Calculated properties

La6BiP2Te3 (C2/m) | r2SCAN+rVV10 | E_form: -1.79 eV atom⁻¹
rhombohedral B6As (boron subarsenide) (R-3m) | QSGW with the vertex | E_g (QSGW with vertex corrections): 3.57 eV | vertex-corrected QSGW direct band gap: 3.76 eV; vs experiment: band gap = 3.47 eV; B6As (R-3m): smallest direct gap = 3.46 eV (film, room-temperature spectroscopic ellipsometry)